First-principles data

AMSET (r²SCAN's bands fitted to HSE06's, with spin-orbit coupling) run on cubic Cs2LiBiBr6 (space group Fm-3m), temperature: 300, bands: hse06, carriers: holes, doping: 19 finished: mobility of holes at 300 K by AMSET = 2 cm²/(V s), mobility of holes at 300 K by AMSET along the second-best axis = 2 cm²/(V s), share of polar phonons in the pure crystal's scattering of holes at 300 K = 99 %, rate at which polar phonons scatter holes in the pure crystal at 300 K = 623.2 per ps, mobility with 10¹⁹ holes per cm³ at 300 K by AMSET = 4 cm²/(V s), conductivity with 10¹⁹ holes per cm³ at 300 K by AMSET = 6 S/cm
DFT (r2SCAN) run on HfSn3O8 (space group C222) finished: static dielectric constant = 9.5
DFT-LDA run on trigonal Li5S2Br (space group P3m1) finished: depth of absorption at 30.4 nm by TDDFT = 386.9 nm, depth of absorption at 58.4 nm by TDDFT = 26.5 nm, reflectance at 30.4 nm by TDDFT = 0.10 %, reflectance at 58.4 nm by TDDFT = 3.9 %, depth of absorption at 30.4 nm over that at 58.4 nm = 14.6
hybrid DFT (HSE06) run on cubic TlPt3O4 (space group Fm-3m) finished: calculated least direct gap = 2.39 eV
DFT-LDA run on cubic Ga3AlP4 (space group P-43m), on the lattice of Ga3AlAs4 finished: mean electron effective mass = 0.09 m_e
hybrid DFT (HSE06) run on monoclinic BiScTe3 (space group C2/m) finished: calculated least direct gap = 1.36 eV
DFT (r2SCAN) run on tetragonal LaPtGe (space group I41md) finished: density = 9.76 g/cm³, cohesive energy = 5.70 eV/atom, states at Fermi level = 0.57 per eV per atom
MACE-MPA-0 (machine-learned potential) run on trigonal TaSiC2 (space group P3m1) finished: volume = 12.6 Å³/atom
r²SCAN with the coupling to phonons run on tetragonal LaRu2In2B (space group P4/mmm) finished: Sommerfeld coefficient γ in r2SCAN = 5.19 mJ/(mol K²)
DFT (r2SCAN) run on hexagonal Rh4PbBi (space group P-6m2) finished: formation energy = 0.04 eV/atom
DFT (r2SCAN) run on γ-cuprous chloride finished: hole mass (harmonic mean over directions) = 1.011 m_e; vs measured: hole mass 2 m_e (experimental value from a literature table)
r²SCAN+rVV10 run on cubic beryllium sulphate (BeSO4) (space group P-43n) (remark: without LO-TO splitting) finished: highest zone-center phonon frequency = 1264 cm-1